Crystal; Symmetry; System; expt.; Functional; Remark; Result
Ir₂CuAl; P3m1; -; -; r²SCAN; -; lowest q = 0 optical phonon frequency ν_opt (minus sign if imaginary) 87.50 cm-1
nickel subsulfide; R32; -; formation enthalpy = -200 kJ/mol, or -0.42 eV/atom (298 K, thermochemical tables); GGA-PBE; doubtful: it includes the strain energy of another functional's geometry; ΔEf -0.36 eV/atom
KScBr₄; P-1; -; -; r²SCAN; -; "crystal density 3.36 g/cc; energy above the convex hull of competing phases 5 meV atom⁻¹; cohesive energy (E_coh) 3.68 eV/atom"
CsZr2Se6; Immm; -; -; GGA-PBEsol; -; "crystal density 5.61 g/cc; density of states at the Fermi level 0.11 per eV per atom"
pyrite-type osmium diselenide; -; -; volume = 17.52 Å³/atom (diffraction); vdW-DF-cx; -; V/N 18.3 Å³ per atom
CdTe₂; Pa-3; -; -; r²SCAN+rVV10; -; V/N 30.8 Å³ per atom
NbMoSSe₃; P3m1; Ta_{Nb} center (next to 3 S and 3 Se), x_Ta = 25%; -; r²SCAN+D3(BJ); -; "cell parameter a 3.345 Å; c 25.52 Å; mean dopant–neighbour distance over the 6 closest atoms 2.520 Å; volume change per atom 0.057 %"
TaNbMoC2; R3m; -; -; r²SCAN; -; ΔEf -0.53 eV/atom
TiGeO₃; R-3; -; -; r²SCAN+rVV10; -; total magnetic moment per atom 0.00 μ_B/atom
UAsN; P4/nmm; -; -; r²SCAN+rVV10; -; "crystal density 11.17 g/cc; energy above the convex hull of competing phases 182 meV atom⁻¹; cohesive energy (E_coh) 5.75 eV/atom; density of states at the Fermi level 0.74 per eV per atom"
BaAlSi; P-6m2; lattice parameters set to BaAlGe values; -; r²SCAN; -; θD from elastic constants 344.7 K
zinc-blende InP; F-43m; -2% uniaxial strain along [111]; -; GFN1-xTB (tight binding); -; "strain energy 2.845 meV atom⁻¹; applied uniaxial stress (σ > 0 for tension) -1.707 GPa"